LDA run on L21 AlTiCo2 finished: μ_spin(Co) = 0.32 μB; vs measured: ordered moment = 0.35 μB (for Co)